Calculated properties

Calculations on WTaTe₄ (space group Cmm2) with rSCAN yield a density of states N(E) averaged over approximately EF ± 0.2 eV of 0.495 states/eV per atom.
Calculations on tricalcium tungstate (Ca₃WO₆) (space group R-3) with r2SCAN yield a static relative permittivity of 13.6. In experiments on Ca3WO6 (P21/c), the static permittivity is 15.3 (polycrystal, microwave dielectric measurement).
Calculations on Sr₃Zn₂O₄Cl₂ (space group I4/mmm) with r²SCAN shifted to the HSE06 gap yield a long-wavelength refractive index of 1.90, an ε∞ of 3.59, an index of refraction at 589 nm of 1.94, an optical birefringence (λ → ∞) of 0.016, an optical anisotropy Δn (589 nm) of 0.025 and a photon energy at which the direct absorption coefficient reaches 1 μm⁻¹ of 3.72 eV.
Calculations on Cd₃Pt(OH)₆F₂ (space group C2/m) with GW (G0W0 from HSE06) yield a theoretical energy band gap of 4.96 eV.
Calculations on MgMn₂WO₆ (space group P2₁/c) with r²SCAN+U yield an absolute value of the nuclear quadrupole coupling constant of manganese of 29.9 MHz, a max. NQR freq. (Mn) of 8.82 MHz, an electric field gradient Vzz at W of 9.26 ×10²¹ V/m² and an EFG asymmetry (W) of 0.48.
Calculations on WFe₂B₄ (space group Immm) with r2SCAN yield a resistivity–mean free path product along the worst axis of 21.9 ×10⁻¹⁶ Ω m².
With PBEsol, we obtain for ordered In₀.₄Ga₀.₆N (space group I-4m2) (at 2 gigapascals) a min. optical phonon freq. at Γ (imag. as negative) of 84.17 1/cm.
Calculations on K₃CeU₂Se₆ (space group C2/m) with r²SCAN+rVV10 shifted to the HSE06 gap yield a theoretical absorption onset relative to the band gap of 0.00 eV, a photon energy at which the direct absorption coefficient reaches 10 μm⁻¹ of 1.22 eV, a direct-transition absorption coefficient α(589 nm) of 10 per μm and a photovoltaic efficiency limit of a 0.5 μm film from direct optical transitions of 31.3 %.